DFT results

Within HSE06, trigonal PbGd2I2 in #164 is found to have a calculated band gap of 0.29 eV.

orthorhombic Y2ZrO5 in #62 was studied in r2SCAN+rVV10, where its density equals 6.20 g cm⁻³, its energy above the lowest-energy combination of other phases equals 8 meV/atom and its cohesive energy equals 7.51 eV atom⁻¹.

rhombohedral Gd2O3 (gadolinium(III) oxide) in #167 was studied in r2SCAN, where its me* equals 0.65 m₀.

Within r2SCAN+SOC, n-type carriers in monoclinic Mg3Se2S in #9 is found to have a S (900 K, doping 1e+18 cm⁻³) of -470 μV/K, a S (900 K, doping 1e+19 cm⁻³) of -278 μV/K and a S (900 K, doping 1e+20 cm⁻³) of -143 μV/K.

tetragonal CaAu3Ge in #129 was studied in r2SCAN, where its interband ε2 at 0.5 eV equals 41, its interband ε2 at 0.75 eV equals 41, its interband ε2 at 1 eV equals 41, its interband ε2 at 1.25 eV equals 28, its interband ε2 at 1.5 eV equals 22 and its interband ε2 at 2 eV equals 15.

Co3ZnGa2 in P4/mmm was studied in r2SCAN, where its net spin moment equals 0.00 μ_B/atom.

Within r2SCAN+rVV10, trigonal PdIn2GeTe5 in #164 is found to have an average volume per atom of 29.8 Å^3/atom.

tetragonal GaCrWO6 in #102 was studied in r2SCAN+SOC, where its orbital moment μL of Cr for spins parallel to the c axis equals -0.028 μB and its orbital magnetic moment of chromium with spins along the a axis equals -0.031 μB.

amorphous Hf0.6Mg0.4O1.6 on monolayer MoTe2 was studied in dielectric-dependent PBE0 (remark: a learned potential made the glass; this method failed its lab check), where its calculated dielectric film band gap (Eg) equals 6.238 eV.

orthorhombic RuBr3 (ruthenium tribromide) in #59 was studied in HSE06+SOC, where its electrical conductivity per relaxation time σ/τ of the undoped material at 600 K equals 0.00044 ×10¹⁸ per Ω m s and its electrical conductivity per relaxation time σ/τ of the undoped material at 900 K equals 0.023 ×10¹⁸ per Ω m s.

orthorhombic Mo3Cr in #71 ((001) plane strained biaxially by +1%) was studied in r2SCAN, where its frequency of the lowest Γ-point optical mode (negative values denote imaginary frequencies) equals 141.3 cm-1.

orthorhombic ordered SrMg0.25Zn0.75 in #25 was studied in r2SCAN, where its mean density of states in a window of roughly ±0.4 eV centred on EF equals 0.853 states/eV per atom.

The (0001) surface of Mg4Pt2Ag in R-3m (14.2 Å film) was studied in HSE06, where its workfunction equals 3.20 eV.

Within r2SCANh, Sr3SiO in Pnma is found to have a calculated band gap of 0.98 eV. In experiments on Sr3SiO (Pnma), the optical gap is 0.84 eV (from a Tauc plot for a direct gap, at room temperature, by diffuse reflectance, on a pressed powder).

Within r2SCAN+rVV10, hexagonal BaAgBi in #194 is found to have a slope of ω(P) for the highest-energy phonon of 5.5 cm-1/GPa, a −∂ln ν/∂ln V for the topmost phonon mode of 1.60, a lowest Grüneisen parameter among modes from 50 cm-1 upward of 0.3 and a K of 38 GPa.

SrMgPt2Ga4 in Amm2 was studied in r2SCAN, where its C44 equals 28.5 GPa, its C55 equals 35.2 GPa and its C66 equals 64.2 GPa.